Calculated properties

Within Meep, on r2SCAN+rVV10, TaRu3C (tantalum ruthenium carbide) (Pm-3m, No. 221) is found to have a 365 nm extinction ratio as a wire-grid polarizer of 41.4 dB and a WGP transmittance at 365 nm of 67 %.
An isolated Mg impurity in Hf3ZrN (hafnium zirconium nitride) (Cm, No. 8) was studied in DFT (r2SCAN), where its enthalpy of solution of Mg substituting for Zr equals 0.62 eV, its heat of solution of magnesium on the zirconium sublattice at the solubility limit equals 0.64 eV and its volume change per Mg atom substituting for Zr equals -1.5 Å³.
Within DFT (r2SCAN), La2Ni4CuP3 (lanthanum nickel copper phosphide) (P-4m2, No. 115) is found to have a G of 63.1 GPa, an elastic modulus of 164 GPa, a Poisson ratio (ν) of 0.30, a volumetric mass density of 7.23 g/cm^3, a B of 140 GPa and a universal elastic anisotropy (A_U) of 0.36.
Al3GaN3P (Amm2, No. 38) was studied in PET-OMat-S+D3(BJ) (machine-learned potential), where its compression modulus equals 146 GPa.
ThSi (Pnma) was studied in PET-OMat (a learned potential that was trained on PBE), at its own relaxed structure and not DFT's, where its average volume per atom equals 24.3 A^3/atom. As measured, ThSi (Pnma) has a volume of 24.08 Å³/atom (diffraction).
A nitrogen self-interstitial in C2N2S2Sr (C2/c, No. 15) was studied in r2SCAN with HSE06 band edges, where its number of unpaired electrons per defect of charge 0 equals 1, its number of unpaired electrons per defect of charge -1 equals 0.00, its number of unpaired electrons per defect of charge -2 equals 1 and its number of unpaired electrons per defect of charge -3 equals 0.00.
Within DFT (r2SCAN), eta-Ti3N2 (R-3m) is found to have a Ti–N nearest-neighbor distance of 2.08 Å.
Within r2SCAN+rVV10, cubic NaCl (100)/tetragonal PtS (101) is found to have an ideal work of separation of 0.375 J m⁻², a shortest nearest-neighbour distance across the interface of 2.46 Å and an interface dipole potential step ΔV of -1.82 eV.